At the SevenNet-0 (machine-learned potential) level, Sc3Ga [Pm-3m] shows a frequency of the lowest Γ-point optical mode (negative values denote imaginary frequencies) of 92.29 1/cm.
At the N12 level, In₃Al₃NP₅ [P3m1, No. 156] (at 1.5 GPa) shows a frequency of the lowest Γ-point optical mode (negative values denote imaginary frequencies) of 38.74 1/cm.
According to GGA-PBEsol, HgF2 [Pnma] (+3% uniaxial strain along [100]) has a frequency of the lowest Γ-point optical mode (negative values denote imaginary frequencies) of 33.70 1/cm.
According to Stillinger-Weber (force field), Hg₃S₂Te [P6₃mc, No. 186] has a frequency of the lowest Γ-point optical mode (negative values denote imaginary frequencies) of 21.51 1/cm.
At the r²SCAN level, Cs₂Pb₂I₂Cl₃Br [Amm2, No. 38] shows a frequency of the lowest Γ-point optical mode (negative values denote imaginary frequencies) of 12.48 1/cm.
According to PET-MAD-S 1.6 (machine-learned potential), Li4SSe [P4/mmm] has a frequency of the lowest Γ-point optical mode (negative values denote imaginary frequencies) of 160.4 1/cm.
At the GGA-PBEsol level, Zr₃Ru₂NiGa₃ [P6̄2m, No. 189] shows a frequency of the lowest Γ-point optical mode (negative values denote imaginary frequencies) of 114.3 1/cm.
According to SevenNet-l3i5 (machine-learned potential), Fe₆InGa₃Al₂ [Cm, No. 8] (remark: doubtful: it relaxed to a cell whose proportions differ from the given one's by over 8%) has a frequency of the lowest Γ-point optical mode (negative values denote imaginary frequencies) of -81.41 1/cm.
According to GGA-PBEsol, V₄AuC₂S [P6̄m2, No. 187] has a frequency of the lowest Γ-point optical mode (negative values denote imaginary frequencies) of 79.20 1/cm, an ab-plane electron-phonon resistivity at 300 K of 34.54 micro-ohm cm, a ρc (phonon-limited, 300 K) of 61.92 micro-ohm cm, an electron-phonon coupling parameter of 0.514 and an average distance an electron travels between collisions at 300 K of 3.340 nm.
At the GFN1-xTB (tight binding) level, ordered AlP₀.₅As₀.₅ [P3m1, No. 156] (+1.2% biaxial strain in the (0001) plane) shows a frequency of the lowest Γ-point optical mode (negative values denote imaginary frequencies) of 69.26 1/cm.
According to PET-OMAD-S (machine-learned potential), Sn₃Ge₂C [I4̄m2, No. 119] (+2% uniaxial strain along [001], other dimensions held) has a frequency of the lowest Γ-point optical mode (negative values denote imaginary frequencies) of 43.48 1/cm.
According to SevenNet-0 (machine-learned potential), YPb₂NbO₆ [C2/m, No. 12] has a frequency of the lowest Γ-point optical mode (negative values denote imaginary frequencies) of -52.24 1/cm.
At the PET-OMat-S (machine-learned potential) level, HfZr₂Pd [P4/mmm, No. 123] shows a frequency of the lowest Γ-point optical mode (negative values denote imaginary frequencies) of 87.07 1/cm.
According to r²SCAN, K₂TlPO₄ [I4̄2m, No. 121] has a frequency of the lowest Γ-point optical mode (negative values denote imaginary frequencies) of -80.26 1/cm.
At the r²SCAN level, LaScS₂ [R3̄m, No. 166] shows a frequency of the lowest Γ-point optical mode (negative values denote imaginary frequencies) of 114.5 1/cm, an ab-plane electron-phonon resistivity at 300 K of 22.72 micro-ohm cm, a ρc (phonon-limited, 300 K) of 20.70 micro-ohm cm, an electron-phonon coupling parameter of 0.427 and an average distance an electron travels between collisions at 300 K of 6.181 nm.
According to GGA-PBEsol, HfWIn4 [F-43m] has a frequency of the lowest Γ-point optical mode (negative values denote imaginary frequencies) of -76.43 1/cm.
According to AM05, LiSr₂AgO₄ [P4/mmm, No. 123] (+3% uniaxial strain along [001]) has a frequency of the lowest Γ-point optical mode (negative values denote imaginary frequencies) of 92.15 1/cm.
At the GGA-PBEsol level, anatase TiO2 [I41/amd] shows a frequency of the lowest Γ-point optical mode (negative values denote imaginary frequencies) of 139.7 1/cm, an average lattice thermal conductivity at 300 K of 9.430 W/(m K), a κL (⊥ c, 300 K) of 11.30 W/(m K), a lattice thermal conductivity κL along c at 300 K of 5.694 W/(m K) and an average κL at 300 K (isotopically pure) of 9.458 W/(m K). When TiO2 (I41/amd) is measured, the thermal conductivity is 13.9 W/(m K) (film, 345 nm, in the basal plane, 295 K, beam-offset time-domain thermoreflectance) and the thermal conductivity is 4.3 W/(m K) (film, 345 nm, along c, 295 K, time-domain thermoreflectance). When TiO2 (anatase, I41/amd) is measured, the thermal conductivity is 5.7 W/(m K) (300 nm polycrystalline sputtered film, through-thickness, electrical conductivity below 3 S/m, pulsed light heating thermoreflectance).
According to GGA-PBEsol, ZrTaWMo [Pm] has a frequency of the lowest Γ-point optical mode (negative values denote imaginary frequencies) of 121.9 1/cm, an electron-phonon coupling parameter of 0.712 and an average distance an electron travels between collisions at 300 K of 4.275 nm.
At the GGA-PBEsol level, CsNaOsO₄ [I4̄, No. 82] shows a frequency of the lowest Γ-point optical mode (negative values denote imaginary frequencies) of 69.63 1/cm.
At the SevenNet-0 (machine-learned potential) level, Li₂CdSnSe₂Te₂ [C2, No. 5] shows a frequency of the lowest Γ-point optical mode (negative values denote imaginary frequencies) of 39.61 1/cm.
According to r²SCAN, BeHg₄STe₄ [Imm2, No. 44] has a frequency of the lowest Γ-point optical mode (negative values denote imaginary frequencies) of -221.9 1/cm.
At the HSE level, MgYGaGe₂ [P3m1, No. 156] shows a frequency of the lowest Γ-point optical mode (negative values denote imaginary frequencies) of 94.64 1/cm.
According to GGA-PBEsol, CsIn₄I₅ [R3̄m, No. 166] has a frequency of the lowest Γ-point optical mode (negative values denote imaginary frequencies) of 24.67 1/cm.